{"compound": "Sc4SN3", "space_group": "No. 221", "method": "PBE", "average linear CTE at 300 K [ppm/°C]": 14.64, "Grüneisen constant γ at 300 K": 2.717, "Cp (300 K) [J/(mol K)]": 171.20, "298.15 K entropy [J/(mol K)]": 165.68}
{"compound": "α-titanium (Ti)", "method": "PET-OMAD-S (machine-learned potential)", "minimum optical phonon frequency ω_min at the Γ point (imaginary modes negative) [cm^-1]": 135.9, "average linear CTE at 300 K [ppm/°C]": 3.932, "Grüneisen constant γ at 300 K": 0.554, "Cp (300 K) [J/(mol K)]": 23.33, "298.15 K entropy [J/(mol K)]": 30.18, "measured": "linear thermal expansion coefficient = 8.5 10⁻⁶/K (α (hcp), 293 K), Grüneisen parameter = 1.2 (hcp, 293 K), heat capacity = 24.8 J/(mol K) (298 K, commercially pure, grade 2), standard entropy = 30.37 J/(mol K) (α, 298 K)"}
{"compound": "cubic BAs", "space_group": "F-43m", "method": "PET-OMAD-S (machine-learned potential)", "average linear CTE at 300 K [ppm/°C]": 3.971, "Grüneisen constant γ at 300 K": 0.755, "Cp (300 K) [J/(mol K)]": 34.80, "298.15 K entropy [J/(mol K)]": 32.98, "measured": "linear thermal expansion coefficient = 3.85 10⁻⁶/K (cubic, X-ray diffraction), Grüneisen parameter = 0.84 (300 K, from expansion and specific heat), heat capacity = 32.382 J/(mol K) (298.15 K), standard entropy = 31.5 J/(mol K) (298 K)"}
{"compound": "CdB2O4", "space_group": "P21/c", "method": "a learned potential, harmonic, on a structure that the potential relaxed and DFT didn't", "MLIP ratio of the top to the bottom of the first phonon gap (1 if gapless)": 1.08, "vibrational zero-point energy calculated with a machine learning force field [meV/atom]": 108.5, "vibrational entropy at 298 K from a machine-learning potential [J/(mol K)]": 116.2}
{"compound": "Zr5CdBi3", "space_group": "No. 193", "method": "a learned potential, quasi-harmonic to first order, at constant pressure, on a structure that the potential relaxed and DFT didn't", "C_p at 300 K (MLIP) [J/(mol K)]": 219.6}
{"compound": "ε-titanium hydride (TiH2)", "space_group": "No. 139", "system": "under 9 GPa pressure", "method": "PBEsol", "minimum optical phonon frequency ω_min at the Γ point (imaginary modes negative) [cm^-1]": 1230, "average linear CTE at 300 K [ppm/°C]": 4.188, "Grüneisen constant γ at 300 K": 1.040, "Cp (300 K) [J/(mol K)]": 26.340, "298.15 K entropy [J/(mol K)]": 25.449, "measured": "TiH2 (Fm-3m) at ambient pressure: linear thermal expansion coefficient = 12.53 10⁻⁶/K (powder, 303 to 673 K, in-situ EXAFS); TiH2 (I4/mmm) at ambient pressure: heat capacity = 30.12 J/(mol K) (295 K, quoted literature value), standard entropy = 29.7 J/(mol K) (298.15 K)"}
{"compound": "LiMoF4", "space_group": "No. 65", "method": "harmonic phonons (r2SCAN+U, with PBE+U's Born charges)", "high-to-low edge ratio of the lowest vibrational band gap in r2SCAN with a Hubbard U correction (1 if no gap exists)": 1, "phonon zero-point energy E_ZP from r2SCAN with a Hubbard U correction [meV/atom]": 53.7, "vibrational entropy at 298 K (r2SCAN+U) [J/(mol K)]": 138.6, "vibrational heat capacity C_v at 298 K from r2SCAN+U harmonic phonons [J/(mol K)]": 124.8}
{"compound": "LiBaSb", "space_group": "No. 194", "method": "PET-OMAD, quasi-harmonic to first order, at constant pressure (on a structure that the potential relaxed and DFT didn't)", "C_p at 300 K (MLIP) [J/(mol K)]": 71.4}
{"compound": "rock-salt barium sulfide (BaS)", "method": "PET-OMAD-S (machine-learned potential)", "average linear CTE at 300 K [ppm/°C]": 12.98, "Grüneisen constant γ at 300 K": 1.371, "Cp (300 K) [J/(mol K)]": 48.92, "298.15 K entropy [J/(mol K)]": 80.72, "measured": "linear thermal expansion coefficient = 12 10⁻⁶/K (cubic, 298 to 1273 K), heat capacity = 49.4 J/(mol K) (298.15 K), standard entropy = 18.7 cal/(mol K) (298.15 K, low-temperature calorimetry)"}
{"compound": "ZrGe", "space_group": "Cmcm", "method": "a learned potential, quasi-harmonic to first order, at constant pressure, on a structure that the potential relaxed and DFT didn't", "C_p at 300 K (MLIP) [J/(mol K)]": 47.2}
{"compound": "Tl2HgZnF6", "space_group": "No. 148", "method": "PBEsol, harmonic", "upper bound over lower bound of the lowest phononic bandgap from DFT-PBEsol (taken as 1 without a gap)": 1, "ZPE (PBEsol) [meV/atom]": 28.2, "S_vib (298 K, PBEsol) [J/(mol K)]": 417, "harmonic C_v(298 K) from PBEsol [J/(mol K)]": 234}
{"compound": "MoVC2", "space_group": "No. 164", "method": "PET-OMAD-S (machine-learned potential)", "minimum optical phonon frequency ω_min at the Γ point (imaginary modes negative) [cm^-1]": 204.8, "average linear CTE at 300 K [ppm/°C]": 6.010, "linear thermal expansivity normal to the c-axis at 300 K [ppm/°C]": 7.942, "CTE ∥ c at 300 K [ppm/°C]": 2.147, "Grüneisen constant γ at 300 K": 1.810, "Cp (300 K) [J/(mol K)]": 73.20}
{"compound": "TaVH3", "space_group": "No. 129", "system": "element: H", "method": "PET-OMat, harmonic, at constant volume, on a structure that the potential relaxed and DFT didn't", "harmonic heat capacity at 298 K by a learned potential [J/(mol K)]": 53.0}
{"compound": "B2 ScIr", "space_group": "Pm-3m", "method": "PBEsol, harmonic", "upper bound over lower bound of the lowest phononic bandgap from DFT-PBEsol (taken as 1 without a gap)": 1.35, "ZPE (PBEsol) [meV/atom]": 33.7, "S_vib (298 K, PBEsol) [J/(mol K)]": 63.6}
{"compound": "Li4BaTe3", "space_group": "No. 123", "system": "element: Ba", "method": "PBEsol, harmonic", "upper bound over lower bound of the lowest phononic bandgap from DFT-PBEsol (taken as 1 without a gap)": 2.01, "ZPE (PBEsol) [meV/atom]": 35.0, "S_vib (298 K, PBEsol) [J/(mol K)]": 282.4, "Ba-projected mean phonon frequency from PBEsol [cm^-1]": 60, "barium mean force constant ⟨F⟩ calculated with PBEsol [N/m]": 33, "one-dimensional root mean square displacement of barium atoms at 0 K (PBEsol) [Å]": 0.0481}
{"compound": "TiHCl", "space_group": "No. 166", "method": "PBEsol+DMFT at 600 K", "minimum of the magnetic-ion character at the VBM and at the CBM (DMFT, 0 if gapless or if the gap is set by a wide band) [%]": 0.0, "electronic heat capacity coefficient by DMFT [mJ/(mol K²)]": 4.5}
{"compound": "Ga2NAs", "space_group": "No. 115", "method": "PET-OMAD-S (machine-learned potential)", "298.15 K entropy [J/(mol K)]": 103.48}
{"compound": "Ti3Ni3Sb4", "space_group": "I-43d", "system": "element: Sb", "method": "a learned potential, harmonic, on a structure that the potential relaxed and DFT didn't", "MLIP ratio of the top to the bottom of the first phonon gap (1 if gapless)": 1.16, "vibrational zero-point energy calculated with a machine learning force field [meV/atom]": 31.4, "vibrational entropy at 298 K from a machine-learning potential [J/(mol K)]": 332, "antimony phonon band centre from a machine-learned interatomic potential [cm^-1]": 140, "√⟨u²⟩ per Cartesian direction for Sb at T = 298 K (machine-learned force field) [Å]": 0.078}
{"compound": "lanthanum metaphosphate (LaP3O9)", "space_group": "No. 14", "method": "a learned potential, harmonic, on a structure that the potential relaxed and DFT didn't", "MLIP ratio of the top to the bottom of the first phonon gap (1 if gapless)": 1.06, "vibrational zero-point energy calculated with a machine learning force field [meV/atom]": 98.3, "vibrational entropy at 298 K from a machine-learning potential [J/(mol K)]": 224}
{"compound": "Li2MnTeO6", "space_group": "No. 163", "method": "r2SCAN+U, quasi-harmonic to first order, at constant pressure", "constant-pressure heat capacity C_p at 300 K calculated with r2SCAN+U [J/(mol K)]": 181}
{"compound": "VAlB4", "space_group": "No. 71", "method": "r2SCAN, harmonic, at constant volume", "r²SCAN-calculated harmonic lattice heat capacity C_v at 298 K [J/(mol K)]": 89.4}
{"compound": "rock-salt tin telluride (SnTe)", "method": "PET-OMAD-S (machine-learned potential)", "average linear CTE at 300 K [ppm/°C]": 16.86, "Grüneisen constant γ at 300 K": 1.666, "Cp (300 K) [J/(mol K)]": 50.44, "298.15 K entropy [J/(mol K)]": 100.32, "measured": "linear thermal expansion coefficient = 21 10⁻⁶/K (cubic, 270 K), heat capacity = 12.422 cal/(mol K) (298 K), standard entropy = 98.7 J/(mol K) (298 K)"}
{"compound": "Ca3SiO", "space_group": "No. 62", "method": "self-consistent phonons (a learned potential corrected by r2SCAN, on DFT's structure as the potential relaxed it when warm)", "minimum T with no imaginary phonon modes (SCPH + r²SCAN-corrected MLIP) [K]": 0.0, "lowest cell-doubling ω_static (SCPH, 300 K, r2SCAN-corrected MLP) [cm^-1]": 20, "static frequency of the lowest-lying zone-centre optic mode at 300 K by SCPH with an interatomic potential corrected to the r2SCAN level [cm^-1]": 13, "lowest static phonon frequency in the supercell at 300 K (SCPH, r2SCAN-corrected potential) [cm^-1]": 13, "vibrational entropy at 300 K from SCPH with an r2SCAN-corrected machine-learning potential [J/(mol K)]": 138.0, "SCPH phonon free energy at 300 K using a machine-learned potential corrected to r2SCAN [meV/atom]": -0.2}
{"compound": "MgSn2Sb2", "space_group": "No. 166", "method": "a learned potential, quasi-harmonic to first order, at constant pressure, on a structure that the potential relaxed and DFT didn't", "C_p at 300 K (MLIP) [J/(mol K)]": 124.0}